AlCr<sub>2</sub>Na<sub>3</sub>Se<sub>6</sub> (C2/m)
functional: DFT (r2SCAN)
ΔH<sub>f</sub>: -1.13 eV atom⁻¹

Ag(C<sub>6</sub>H<sub>6</sub>N<sub>4</sub>)(PF<sub>6</sub>) (P-1)
functional: r²SCAN+rVV10
ΔH<sub>f</sub>: -0.85 eV atom⁻¹

C<sub>2</sub>H<sub>4</sub>N<sub>2</sub>Se<sub>2</sub> (P2<sub>1</sub>/c)
functional: HSE06+D3(BJ)
remark: doubtful: it includes the strain energy of another functional's geometry
ΔH<sub>f</sub>: 0.13 eV atom⁻¹

Al<sub>2</sub>CMo<sub>4</sub>N (P-31m)
functional: PET-OMat-S (machine-learned potential)
ΔH<sub>f</sub>: -0.22 eV atom⁻¹

Ni<sub>9</sub>PdV<sub>2</sub> (P4/mmm)
functional: DFT (r2SCAN)
ΔH<sub>f</sub>: -0.12 eV atom⁻¹

F<sub>5</sub>MnSc (C2/c)
functional: hybrid DFT (HSE06)
ΔH<sub>f</sub>: -3.61 eV atom⁻¹

AlSiW (P3<sub>2</sub>12)
functional: DFT (r2SCAN)
ΔH<sub>f</sub>: -0.25 eV atom⁻¹

Br<sub>4</sub>I<sub>2</sub>NbTl<sub>2</sub> (I4/mmm)
functional: PET-OMat-S (machine-learned potential)
ΔH<sub>f</sub>: -0.90 eV atom⁻¹

Pd<sub>2</sub>SiZn (Cmcm)
functional: DFT (r2SCAN)
ΔH<sub>f</sub>: -0.52 eV atom⁻¹

tetragonal thallium indium diselenide (I4/mcm)
functional: BEEF-vdW
ΔH<sub>f</sub>: -0.55 eV atom⁻¹

Ca4In5Ga2 (P2/m)
functional: DFT (r2SCAN)
ΔH<sub>f</sub>: -0.47 eV atom⁻¹

InMg<sub>2</sub>SnSr (I4mm)
functional: DFT (r2SCAN)
ΔH<sub>f</sub>: -0.48 eV atom⁻¹

Gd2CoAl4Ge2 (I4/mmm)
functional: MACE-MPA-0 (machine-learned potential)
ΔH<sub>f</sub>: -0.66 eV atom⁻¹

MgNa<sub>3</sub>P (P-3m1)
functional: DFT (r2SCAN)
ΔH<sub>f</sub>: -0.38 eV atom⁻¹

Fe<sub>5</sub>Pd (P-3m1)
functional: DFT-PBEsol
ΔH<sub>f</sub>: 0.16 eV atom⁻¹

Br<sub>3</sub>La<sub>4</sub>S<sub>2</sub> (P-3m1)
functional: vdW-DF3-opt2
ΔH<sub>f</sub>: -1.97 eV atom⁻¹

ordered Rb<sub>0.5</sub>K<sub>0.5</sub>Si (I4<sub>1</sub>/acd)
functional: DFT (r2SCAN)
ΔH<sub>f</sub>: -0.12 eV atom⁻¹

rock salt nickel(II) oxide
functional: r²SCAN+U+rVV10
ΔH<sub>f</sub>: -1.23 eV atom⁻¹
measured: formation enthalpy -239.7 kJ/mol (298 K, Kubaschewski thermochemical tables)

Ca2WO5 (C2/c)
functional: SOGGA
remark: doubtful: it includes the strain energy of another functional's geometry
ΔH<sub>f</sub>: -2.72 eV atom⁻¹

GeS<sub>2</sub>Sr (C2/m)
functional: r²SCAN+rVV10
ΔH<sub>f</sub>: -1.35 eV atom⁻¹

AlLa<sub>2</sub>Ru<sub>2</sub> (C2/c)
functional: DFT (r2SCAN)
ΔH<sub>f</sub>: -0.43 eV atom⁻¹

cubic calcium titanate (Pm-3m)
functional: vdW-DF3-opt2
ΔH<sub>f</sub>: -3.33 eV atom⁻¹
measured: CaTiO3 (Pnma): formation enthalpy -397.4 kcal/mol

Nd6WO12 (R-3)
functional: DFT (r2SCAN)
ΔH<sub>f</sub>: -3.44 eV atom⁻¹
measured: Nd6WO12 (phase not stated): formation enthalpy -6466 kJ/mol

Au<sub>4</sub>Ga<sub>4</sub>Sc<sub>3</sub> (Immm)
functional: DFT (r2SCAN)
ΔH<sub>f</sub>: -0.66 eV atom⁻¹